Calculated properties

orthorhombic ordered Rb₀.₇₅K₀.₂₅I (Cmmm, #65)
functional: r²SCAN
average volume per atom: 49.2 Å³ per atom

ZrFeAl3 (Pnma)
functional: r²SCAN
average volume per atom: 16.4 Å³ per atom

triclinic NiFe₂V₄B₇N₇Br₆Cl₈ (P1, #1)
functional: r2SCAN+rVV10
average volume per atom: 17.4 Å³ per atom

rhombohedral Al4C3 (R-3m)
functional: r²SCAN
average volume per atom: 11.5 Å³ per atom
experimental value: volume 11.42 Å³/atom (diffraction)

tetragonal Rb₃ZnCl₅ (I4/mcm, #140)
functional: r2SCAN+rVV10
average volume per atom: 29.2 Å³ per atom

orthorhombic CoPtNiSi₃ (Pmm2, #25), under uniaxial strain of -2.4% in the [100] direction
functional: r2SCAN+rVV10
average volume per atom: 13.4 Å³ per atom

AlBNP (P3m1), at 20 GPa
functional: r2SCAN-L
average volume per atom: 10.4 Å³ per atom

monoclinic Na₂CeMgSe₄ (P2/m, #10)
functional: r2SCAN+rVV10
average volume per atom: 24.4 Å³ per atom

monoclinic NbVCu₄ (C2/m, #12)
functional: PBEsol
remark: doubtful: it relaxed to a cell whose proportions differ from the given one's by over 8%
average volume per atom: 12.7 Å³ per atom

monoclinic copper germanate (P2₁/c, #14), (001)-plane biaxial strain: +1.5%
functional: r²SCAN
average volume per atom: 10.5 Å³ per atom
experimental value: unstrained CuGeO3 (Pmma): volume 11.98 Å³/atom (diffraction)

C15 CaPt₂ (Fd-3m, #227)
functional: r²SCAN
average volume per atom: 18.7 Å³ per atom

Ra3Re2O9 (R-3m)
functional: r²SCAN
average volume per atom: 14.8 Å³ per atom

ScZr4Cu (P4/mmm)
functional: MS0
average volume per atom: 21.4 Å³ per atom

triclinic C₁₈H₁₄N₂O₆ (P-1, #2)
functional: r2SCAN+rVV10
average volume per atom: 9.3 Å³ per atom

monoclinic Ta₂V₄In₃C₃ (C2/c, #15)
functional: r²SCAN
average volume per atom: 14.1 Å³ per atom

tetragonal SrLaCuO₄ (I4mm, #107)
functional: r²SCAN
average volume per atom: 13.1 Å³ per atom

tetragonal ScZrSn (P4/nmm, #129)
functional: r²SCAN
average volume per atom: 23.8 Å³ per atom

rutile FeF2 (P42/mnm)
functional: r²SCAN
average volume per atom: 12.0 Å³ per atom
experimental value: volume 12.16 Å³/atom (diffraction)

Mg6NiMnO8 (P4/mmm)
functional: r2SCAN+U
average volume per atom: 9.5 Å³ per atom

orthorhombic Ti₂Nb₂O₉ (Pmmn, #59)
functional: r²SCAN
average volume per atom: 14.2 Å³ per atom

BaNb2O6 (C2/m)
functional: r²SCAN
average volume per atom: 15.7 Å³ per atom
experimental value: BaNb2O6 (P21/c): volume 13.86 Å³/atom (diffraction)

tetragonal dinickel phosphide (P4₂/mnm, #136)
functional: MACE-MPA-0 (machine-learned potential)
average volume per atom: 13.7 Å³ per atom
experimental value: Ni2P (P-62m): volume 11.17 Å³/atom (diffraction)

tetragonal Ni₆Zn₂C (P4/mmm, #123)
functional: r²SCAN
average volume per atom: 10.6 Å³ per atom

orthorhombic Sr₂Ga₂O₅ (Pbca, #61)
functional: r2SCANh
average volume per atom: 14.2 Å³ per atom